First-principles data

Crystal & Space group & System & Theory & Remark & Result & experiment \\
\hline
NbNi4Ga3 & #229 & - & DFT (PBE) & - & shear modulus 45 GPa; Young's modulus 124 GPa & - \\
LiSi2BO6 & #4 & - & r2SCAN, at 0 K, by one route & - & spontaneous polarisation 6.1 μC/cm² & - \\
WSiC2 & P3m1 & - & DFT (PBEsol) & - & lowest optical phonon at the zone centre (negative if imaginary) 57.84 cm⁻¹ & - \\
K2NaMgP & #129 & - & r2SCAN+rVV10 & - & density 1.48 g/cm³; cohesive energy 2.11 eV/atom; states at Fermi level 0.267 per eV per atom & - \\
SrMg2Sb2 & P-3m1 & - & TASK & - & calculated band gap 2.09 eV & - \\
CsCrCl3 & C2/c & - & DFT (r2SCAN) & - & splitting of the conduction edge between the spins 0.00 eV & - \\
delafossite CuScO2 & #166 & - & r2SCAN+rVV10 & without LO-TO splitting & highest zone-center phonon frequency 707 cm⁻¹ & - \\
CuF3 & #221 & - & DFT (r2SCAN) & - & density 3.88 g/cm³; cohesive energy 3.25 eV/atom & - \\
wurtzite BP & - & - & DFT (PBE) & - & volume 11.8 Å³ per atom & BP (F-43m): volume 11.68 Å³/atom (diffraction) \\
SrHfF6 & #225 & - & hybrid DFT (HSE06) & - & calculated least direct gap 9.28 eV & - \\
Ac2MgS4 & #122 & - & hybrid DFT (HSE06) & - & calculated band gap 3.02 eV & - \\
KTiF5 & #194 & - & DFT (PBE) & - & density 1.29 g/cm³; energy above competing phases 3 meV/atom; cohesive energy 5.00 eV/atom & - \\
BaSiS3 & #62 & - & r2SCAN+rVV10 & - & net magnetic moment 0.00 μB per atom & - \\
Lu2MgO4 & Fd-3m & - & r2SCANh & - & formation energy -3.49 eV per atom & - \\
AuSbTe & #29 & - & DFT (r2SCAN) & - & volume 29.7 Å³ per atom & - \\
Ti3CrC4 & #221 & no spin & DFT (r2SCAN) & - & formation energy -0.60 eV per atom & - \\
CaSnGeO5 & #15 & - & DFT (r2SCAN) & - & density 5.03 g/cm³; energy above competing phases -16 meV/atom; cohesive energy 5.23 eV/atom & - \\
SnF2 & #225 & - & DFT (PBE) & - & volume 17.1 Å³ per atom & SnF2 (P212121): volume 18.11 Å³/atom (diffraction) \\
Li3CrH5 & #127 & - & DFT (r2SCAN) & - & density 1.76 g/cm³; cohesive energy 2.47 eV/atom; states at Fermi level 0.10 per eV per atom & - \\
pyrite-type PtSb2 & - & - & DFT (r2SCAN) & - & calculated band gap 0.00 eV & band gap 0.11 eV (pyrite) \\
MoIr3 & #187 & - & DFT (PBEsol) & - & density of states within about 0.2 eV of the Fermi level 0.843 states/eV per atom; mean Fermi velocity 4.734 10⁵ m/s; Drude plasma energy (mean over directions) 6.679 eV; Drude plasma energy (in the basal plane) 7.369 eV; Drude plasma energy (along c) 5.021 eV; resistivity times mean free path, ρλ (mean over directions) 6.682 10⁻¹⁶ Ω m² & - \\
K2NaInBi2 & Pmc21 & - & r2SCAN+rVV10 & - & net magnetic moment 0.00 μB per atom & - \\
gamma-CuBr & #216 & at 0.5 GPa & GW (G0W0@PBE) & - & calculated smallest direct gap 1.321 eV & CuBr (cubic, F-43m) at ambient pressure: band gap 2.94 eV (293 K) \\
In4GaP5 & P21 & - & DFT (r2SCAN) & - & volume 24.5 Å³ per atom & - \\